DFT results

Ti₆CuCo₅ (space group Cmmm, no. 65) | SevenNet-0 (machine-learned potential) | cell volume per atom 13.3 Å3/atom
Zn₃MoZr₄ (space group P4/mmm, no. 123) | r2SCAN | cell volume per atom 18.5 Å3/atom
TiZr15 (space group Pm-3m) | HSE06 | cell volume per atom 22.7 Å3/atom
TaSnO₃ (space group C2, no. 5), biaxially strained by -0.8% in the (100) plane | PET-OMat-S (machine-learned potential) | cell volume per atom 17.2 Å3/atom; vs experimental value: unstrained TaSnO3 (Pm-3m): volume = 11.68 Å³/atom (diffraction)